KNO [P21/c] by PBEsol, quasi-harmonic to first order, at constant pressure, with the electrons' part, if any => constant-pressure heat capacity at 300 K calculated with PBEsol 60.3 J/(mol K)
AlBN2 [R3m] by GGA-PBEsol => lowest ω<sub>opt</sub>(Γ) (< 0 if imaginary) 300.7 1/cm, average linear thermal expansion coefficient at 300 K 4.827 ppm/K, linear thermal expansion coefficient perpendicular to the c axis at 300 K 6.999 ppm/K, linear thermal expansivity along c at 300 K 0.483 ppm/K, overall Grueneisen parameter (T = 300 K) 1.362, molar heat capacity at constant pressure and 300 K 53.04 J/(mol K)
hexagonal tantalum diboride (TaB2) by PET-OMAD-S (machine-learned potential) => lowest ω<sub>opt</sub>(Γ) (< 0 if imaginary) 388.9 1/cm, average linear thermal expansion coefficient at 300 K 8.448 ppm/K, linear thermal expansion coefficient perpendicular to the c axis at 300 K -3.710 ppm/K, linear thermal expansivity along c at 300 K 32.77 ppm/K, overall Grueneisen parameter (T = 300 K) 2.196, molar heat capacity at constant pressure and 300 K 51.12 J/(mol K); vs measured: linear thermal expansion coefficient = 8.2 10⁻⁶/K, linear thermal expansion coefficient = 5.85 10⁻⁶/K (polycrystal, in the basal plane, 298 to 1023 K, high-temperature X-ray diffraction), linear thermal expansion coefficient = 7.14 10⁻⁶/K (along c, 300 to 1000 K, X-ray diffraction), heat capacity = 48.12 J/(mol K) (AlB2 type)
hexagonal NaSnSb [P6<sub>3</sub>mc, hexagonal], temperature: 300 by PET-OMAD, anharmonic (SCPH), at 300 K (on a structure that the potential relaxed and DFT didn't) => SCPH atomic volume at 300 K using a machine learning interatomic potential 32.20 Å^3/atom, lattice vibrational entropy at T = 300 K (SCPH, ML force field) 140.1 J/(mol K)
tetragonal AgV<sub>2</sub>S<sub>4</sub> [I4<sub>1</sub>/amd, tetragonal], double counting: fixed, kelvin: 600 by PBEsol+DMFT at 600 K with a fixed double counting => minimum of the magnetic-ion character at the VBM and at the CBM (DMFT, 0 if gapless or if the gap is set by a wide band) 0.0 %, electronic heat capacity coefficient by DMFT 63.0 mJ/(mol K²)
tetragonal VRuN [P4/nmm, tetragonal] by GGA-PBEsol => lowest ω<sub>opt</sub>(Γ) (< 0 if imaginary) 133.4 1/cm, average linear thermal expansion coefficient at 300 K 7.153 ppm/K, overall Grueneisen parameter (T = 300 K) 2.106, molar heat capacity at constant pressure and 300 K 61.95 J/(mol K), entropy S at T = 298.15 K 64.50 J/(mol K)
CdZnO2 [P-4m2] by PET-OMAD-S (machine-learned potential) => lowest ω<sub>opt</sub>(Γ) (< 0 if imaginary) 93.85 1/cm, average linear thermal expansion coefficient at 300 K 3.060 ppm/K, overall Grueneisen parameter (T = 300 K) 0.444, molar heat capacity at constant pressure and 300 K 83.48 J/(mol K), entropy S at T = 298.15 K 105.20 J/(mol K)
KI [Fm-3m], at 3 GPa by PET-OMAD-S (machine-learned potential) => average linear thermal expansion coefficient at 300 K 18.68 ppm/K, overall Grueneisen parameter (T = 300 K) 1.325, molar heat capacity at constant pressure and 300 K 49.88 J/(mol K), entropy S at T = 298.15 K 95.82 J/(mol K); vs measured: KI (Fm-3m) at ambient pressure: Grüneisen parameter = 1.63 (298.15 K, thermodynamic), heat capacity = 52.93 J/(mol K) (298 K), standard entropy = 104.35 J/(mol K) (298 K); KI (rocksalt, Fm-3m) at ambient pressure: linear thermal expansion coefficient = 40.5 10⁻⁶/K (293 K)
cubic Al<sub>4</sub>As<sub>3</sub>N [P-43m, cubic] by GGA-PBEsol => average linear thermal expansion coefficient at 300 K 3.998 ppm/K, overall Grueneisen parameter (T = 300 K) 0.586, molar heat capacity at constant pressure and 300 K 169.28 J/(mol K), entropy S at T = 298.15 K 196.40 J/(mol K)
Mg3CdO4 [Pm-3m] by GGA-PBEsol => average linear thermal expansion coefficient at 300 K 12.84 ppm/K, overall Grueneisen parameter (T = 300 K) 1.866, molar heat capacity at constant pressure and 300 K 167.04 J/(mol K), entropy S at T = 298.15 K 157.44 J/(mol K)
rhombohedral PbCdS<sub>2</sub> [R-3m, rhombohedral] by PBEsol, harmonic, at constant volume => harmonic lattice specific heat at 298 K computed with the PBEsol functional 96.0 J/(mol K)
tetragonal AGS (AgGaS2) by GGA-PBEsol => lowest ω<sub>opt</sub>(Γ) (< 0 if imaginary) 34.81 1/cm, average linear thermal expansion coefficient at 300 K 5.510 ppm/K, overall Grueneisen parameter (T = 300 K) 0.665, molar heat capacity at constant pressure and 300 K 91.16 J/(mol K), entropy S at T = 298.15 K 136.08 J/(mol K); vs measured: linear thermal expansion coefficient = 3.33 10⁻⁶/K (chalcopyrite, 301 K, average over axes, X-ray powder diffraction), heat capacity = 97.6 J/(mol K) (292 K), standard entropy = 145.1 J/(mol K) (298 K, EMF)
zinc-blende InSb [F-43m] by GGA-PBEsol => average linear thermal expansion coefficient at 300 K 5.369 ppm/K, overall Grueneisen parameter (T = 300 K) 0.593, molar heat capacity at constant pressure and 300 K 48.50 J/(mol K), entropy S at T = 298.15 K 88.84 J/(mol K); vs measured: linear thermal expansion coefficient = 5.37 10⁻⁶/K (295 K), Grüneisen parameter = 0.5 (298 K), heat capacity = 11.82 cal/(mol K) (298 K), standard entropy = 86.2 J/(mol K) (298.15 K, evaluated compilation)
zircon-type ZrSiO<sub>4</sub>, at a pressure of 10 GPa by PET-OMAD-S (machine-learned potential) => lowest ω<sub>opt</sub>(Γ) (< 0 if imaginary) 91.64 1/cm, average linear thermal expansion coefficient at 300 K 1.834 ppm/K, overall Grueneisen parameter (T = 300 K) 0.536, molar heat capacity at constant pressure and 300 K 99.00 J/(mol K), entropy S at T = 298.15 K 84.48 J/(mol K); vs measured: ZrSiO4 (zircon, I41/amd) at ambient pressure: linear thermal expansion coefficient = 4.6 10⁻⁶/K (mean value up to 1200 C), Grüneisen parameter = 0.99 (from thermal expansion, bulk modulus and specific heat, from elastic constants), heat capacity = 98.4 J/(mol K) (298 K), standard entropy = 20.2 cal/(mol K) (298 K)
monoclinic trilithium hexafluoroaluminate (Li3AlF6) [C2, monoclinic] by r²SCAN, harmonic => ω<sub>upper</sub>/ω<sub>lower</sub> of the lowest phonon gap (r2SCAN, 1 if none) 1, zero-point energy E<sub>ZP</sub> from r2SCAN phonons 64.7 meV atom⁻¹, lattice vibrational entropy (r2SCAN, T = 298 K) 185 J/(mol K); vs measured: Li3AlF6 (Pna21): standard entropy = 187.9 J/(mol K) (298 K)
YBiCu2S4 [P3m1] by PET-MAD, harmonic (on a structure that the potential relaxed and DFT didn't) => upper edge divided by lower edge of the lowest-frequency gap in the phonon spectrum computed with a machine-learning force field (1 without a gap) 1, vibrational zero-point energy calculated with a machine learning force field 30.5 meV atom⁻¹, vibrational entropy at 298 K from a machine-learning potential 286.4 J/(mol K), lattice specific heat C<sub>v</sub> at 298 K (harmonic phonons, ML potential) 187.2 J/(mol K)
monoclinic BaGaSiH [Cm, monoclinic] by GGA-PBEsol => average linear thermal expansion coefficient at 300 K 12.29 ppm/K, overall Grueneisen parameter (T = 300 K) 1.179, molar heat capacity at constant pressure and 300 K 76.36 J/(mol K), entropy S at T = 298.15 K 107.04 J/(mol K)
hexagonal barium platinate (BaPtO3) [P6<sub>3</sub>mc, hexagonal] by PBEsol, harmonic, at constant volume => harmonic lattice specific heat at 298 K computed with the PBEsol functional 99.0 J/(mol K)
L12 TaRh<sub>3</sub> by GGA-PBEsol => lowest ω<sub>opt</sub>(Γ) (< 0 if imaginary) 131.8 1/cm, average linear thermal expansion coefficient at 300 K 7.094 ppm/K, overall Grueneisen parameter (T = 300 K) 2.246, molar heat capacity at constant pressure and 300 K 96.96 J/(mol K), entropy S at T = 298.15 K 127.20 J/(mol K)
tetragonal BaCd<sub>2</sub>Tl<sub>2</sub> [I4/mmm, tetragonal], element: Ba by PET-MAD, harmonic (on a structure that the potential relaxed and DFT didn't) => vibrational zero-point energy calculated with a machine learning force field 12.4 meV atom⁻¹, vibrational entropy at 298 K from a machine-learning potential 285.0 J/(mol K), lattice specific heat C<sub>v</sub> at 298 K (harmonic phonons, ML potential) 123.5 J/(mol K), barium phonon band centre from a machine-learned interatomic potential 56 1/cm, one-dimensional root-mean-square displacement of barium at 298 K (MLIP) 0.161 Å
tetragonal ScAl<sub>2</sub>In [P4/mmm, tetragonal] by GGA-PBEsol => average linear thermal expansion coefficient at 300 K 14.54 ppm/K, overall Grueneisen parameter (T = 300 K) 1.742, molar heat capacity at constant pressure and 300 K 95.36 J/(mol K), entropy S at T = 298.15 K 118.12 J/(mol K)
beta-strontium carbodiimide (SrCN2) [R-3m, rhombohedral] by GGA-PBEsol => entropy S at T = 298.15 K 86.32 J/(mol K)
antiperovskite Lu<sub>3</sub>InN by GGA-PBEsol => lowest ω<sub>opt</sub>(Γ) (< 0 if imaginary) 109.2 1/cm, average linear thermal expansion coefficient at 300 K 8.899 ppm/K, overall Grueneisen parameter (T = 300 K) 1.424, molar heat capacity at constant pressure and 300 K 117.30 J/(mol K), entropy S at T = 298.15 K 180.60 J/(mol K)
cubic LiGa<sub>3</sub> [Pm-3m, cubic] by GGA-PBEsol => lowest ω<sub>opt</sub>(Γ) (< 0 if imaginary) 97.01 1/cm, average linear thermal expansion coefficient at 300 K 29.20 ppm/K, overall Grueneisen parameter (T = 300 K) 1.925, molar heat capacity at constant pressure and 300 K 99.80 J/(mol K), entropy S at T = 298.15 K 150.00 J/(mol K)
hexagonal AcC<sub>6</sub> [P6/mmm, hexagonal] by PBEsol, quasi-harmonic to first order, at constant pressure, with the electrons' part, if any => constant-pressure heat capacity at 300 K calculated with PBEsol 84.7 J/(mol K)
cubic dirhodium phosphide (Rh2P) [Fm-3m, cubic] by GGA-PBEsol => lowest ω<sub>opt</sub>(Γ) (< 0 if imaginary) 252.6 1/cm, average linear thermal expansion coefficient at 300 K 7.110 ppm/K, overall Grueneisen parameter (T = 300 K) 2.021, molar heat capacity at constant pressure and 300 K 68.01 J/(mol K), entropy S at T = 298.15 K 77.19 J/(mol K)
tetragonal Ba<sub>3</sub>Au<sub>2</sub> [P4/mbm, tetragonal] by a learned potential, harmonic, on a structure that the potential relaxed and DFT didn't => upper edge divided by lower edge of the lowest-frequency gap in the phonon spectrum computed with a machine-learning force field (1 without a gap) 1, vibrational zero-point energy calculated with a machine learning force field 11.5 meV atom⁻¹, vibrational entropy at 298 K from a machine-learning potential 283.5 J/(mol K)
orthorhombic Tl<sub>2</sub>P<sub>2</sub>S<sub>6</sub> [Immm, orthorhombic], element: Tl by a learned potential, harmonic, on a structure that the potential relaxed and DFT didn't => upper edge divided by lower edge of the lowest-frequency gap in the phonon spectrum computed with a machine-learning force field (1 without a gap) 1.15, vibrational zero-point energy calculated with a machine learning force field 43.1 meV atom⁻¹, vibrational entropy at 298 K from a machine-learning potential 350 J/(mol K), thallium phonon band centre from a machine-learned interatomic potential 40 1/cm, one-dimensional root-mean-square displacement of thallium at 298 K (MLIP) 0.174 Å
cubic CoNi<sub>3</sub>Si<sub>8</sub> [Pm-3m, cubic] by PET-OMAD-S (machine-learned potential) => average linear thermal expansion coefficient at 300 K 9.971 ppm/K, overall Grueneisen parameter (T = 300 K) 1.804, molar heat capacity at constant pressure and 300 K 256.6 J/(mol K), entropy S at T = 298.15 K 238.9 J/(mol K)
alpha-KHF2 [I4/mcm] by PET-OMAD-S (machine-learned potential) (remark: doubtful) => average linear thermal expansion coefficient at 300 K 43.90 ppm/K, linear thermal expansion coefficient perpendicular to the c axis at 300 K 43.68 ppm/K, linear thermal expansivity along c at 300 K 44.32 ppm/K, overall Grueneisen parameter (T = 300 K) 1.665, molar heat capacity at constant pressure and 300 K 74.96 J/(mol K), entropy S at T = 298.15 K 105.32 J/(mol K); vs measured: heat capacity = 76.82 J/(mol K) (tetragonal, 298 K), standard entropy = 104.3 J/(mol K) (298.15 K, evaluated compilation)
hexagonal PrPtSb [P6<sub>3</sub>mc, hexagonal] by PBEsol, harmonic => vibrational entropy at 298 K (PBEsol) 135.0 J/(mol K), minimum phonon wavenumber over wave vectors that double the unit cell (DFT-PBEsol, negative when imaginary) 24 1/cm, GGA-PBEsol frequency of the top Gamma-point phonon excluding the LO shift 184 1/cm, average phonon frequency (PBEsol) 107 1/cm, E<sub>ZPE</sub> from PBEsol phonons 19.9 meV atom⁻¹, ω<sub>upper</sub>/ω<sub>lower</sub> for the first phonon band gap (PBEsol, 1 if none) 1.21
LiNdPb6 [Fm-3m], element: Li by PBEsol, harmonic => ω<sub>upper</sub>/ω<sub>lower</sub> for the first phonon band gap (PBEsol, 1 if none) 1.06, E<sub>ZPE</sub> from PBEsol phonons 13.2 meV atom⁻¹, vibrational entropy at 298 K (PBEsol) 436.8 J/(mol K), mean vibration frequency ⟨ω⟩ of lithium atoms with the PBEsol functional 132 1/cm, lithium mean force constant ⟨F⟩ calculated with PBEsol 7 N/m, 1D u<sub>rms</sub> (Li, 0 K, PBEsol) 0.1404 Å